| formula | space group | system | theory | remark | result | lab value |
|---|---|---|---|---|---|---|
| La4O4Se2S | Amm2 | - | r2SCAN with spin–orbit coupling | - | intrinsic carrier concentration at 900 K 1.1e+15 cm⁻³ | - |
| chalcopyrite CdGeP2 | I-42d | +2.4% biaxial strain in the (110) plane | HSE06 | - | unit-cell parameter a 5.791 Å; c lattice constant 11.10 Å; crystal density 4.413 g cm⁻³; ⟨d$_{NN}$⟩ 2.407 Å; d$_{min}$(Ge–first shell) 2.350 Å; longest Ge–X distance (X = first-shell neighbor) 2.370 Å | unstrained CdGeP2 (chalcopyrite, I-42d): density = 4.48 g/cm³; unstrained CdGeP2 (tetragonal, I-42d): a = 5.743, c = 10.774 Å |
| C$_{18}$H$_{14}$ClNO$_{4}$ | P$\bar{1}$, triclinic | - | r2SCAN+rVV10 | - | V$_{zz}$ at the N nucleus -6.28 ×10²¹ V/m²; quadrupole asymmetry parameter for nitrogen 0.10; absolute value of the nuclear quadrupole coupling constant of nitrogen 3.10 MHz; highest nuclear quadrupole resonance frequency of nitrogen 2.40 MHz; V$_{zz}$ at the Cl nucleus 32.7 ×10²¹ V/m²; quadrupole asymmetry parameter for chlorine 0.03 | - |
| Ag$_{3}$AsSe$_{4}$ | Pmn2$_{1}$, orthorhombic | - | r2SCAN+rVV10 | - | crystal density 6.02 g cm⁻³; decomposition energy (negative if stable) 39 meV atom⁻¹; atomisation energy per atom 3.00 eV/atom | - |
| NbAl$_{31}$Bi$_{16}$Sb$_{16}$ | C2, monoclinic | (1 0 1) facet | r2SCAN+rVV10 | - | E$_{surf}$ 0.81 J/m² | - |
| CdAs$_{2}$ | I4$_{1}$22, tetragonal | biaxial ε$_{∥}$ = -0.8%, (100) plane | PET-OMAD-S (machine-learned potential) | - | cell volume per atom 24.7 Å³/atom | - |
| LiYSe$_{2}$ | R$\bar{3}$m, rhombohedral | - | r2SCAN | - | cell volume per atom 23.2 Å³/atom | - |
| KCdCo$_{2}$Cl$_{8}$ | P$\bar{1}$, triclinic | - | r2SCAN+U+rVV10 | - | hole effective mass m$_{h}$* at 5° from [100] 8.6 mₑ; hole mass m$_{h}$ at 18 degrees from [1$\bar{1}$$\bar{1}$] 20 mₑ | - |
| alpha-MnAs | - | - | PET-OMATPES (a learned potential that was trained on r2SCAN), at its own relaxed structure and not DFT's | - | E$_{f}$ -0.53 eV/atom | formation enthalpy = -14 kcal/mol (298 K) |
| ErPSe$_{4}$ | P$\bar{1}$, triclinic | - | r2SCAN+rVV10 | - | V$_{zz}$ at the P nucleus -1.52 ×10²¹ V/m²; quadrupole asymmetry parameter for phosphorus 0.41 | - |
| La$_{5}$YAg$_{6}$ | Cmmm, orthorhombic | - | r2SCAN | - | number of 4d electrons per silver atom in filled states 9.7; mean energy of the filled silver 4d states measured from the Fermi level -5.09 eV | - |
| Y$_{2}$ZnS$_{4}$ | Pnma, orthorhombic | sulfur vacancy defect (VS), Wyckoff position 8d at (0.17, 0.52, 0.25), chemical potential limit that minimizes the defect formation energy | r2SCAN with HSE06 band edges | further charges may be stable | charge-state +2 formation energy (E$_{F}$ at the VB maximum) -1.89 eV; charge-state +1 formation energy (E$_{F}$ at the VB maximum) 0.23 eV; charge-state 0 formation energy (E$_{F}$ at the VB maximum) 2.13 eV | - |
| diamond cubic Si | Fd$\bar{3}$m, cubic | bismuth–silicon defect pair (Bi$_{\mathrm{Si}}$–Si$_{\mathrm{i}}$) | HSE06 | - | E(3+/+) - E$_{VBM}$ 0.32 eV; E$_{CBM}$ - E(3+/+) 0.83 eV; E(+/0) - E$_{VBM}$ 0.67 eV; E$_{CBM}$ - E(+/0) 0.48 eV; E(0/−) - E$_{VBM}$ 0.93 eV; E$_{CBM}$ - E(0/−) 0.22 eV | - |
| Sn$_{6}$SiO$_{8}$ | F$\bar{4}$3m, cubic | - | WC | - | cell volume per atom 18.1 Å³/atom | Sn6SiO8 (P63mc): volume = 18.77 Å³/atom (diffraction) |
| C4H2Cl2N2 | P21/c | - | r2SCAN+rVV10 shifted to the HSE06 gap | - | index of refraction at 589 nm for light polarized 23° from the c-axis 1.53; n (E ∥ b, λ = 589 nm) 1.90; principal refractive index at 589 nm (24° from a) 2.00 | - |
| TaV$_{2}$O$_{6}$ | Amm2, orthorhombic | - | r2SCAN+U | - | phonon cutoff frequency 825 cm^-1; arithmetic mean of the phonon frequencies 382 cm^-1; Debye temperature from the first moment of the phonon density of states 732 K; max. phononic bandgap width 89 cm^-1; ZPE 71.0 meV atom⁻¹; mass-specific isochoric heat capacity at 298 K 0.441 J g⁻¹ K⁻¹ | - |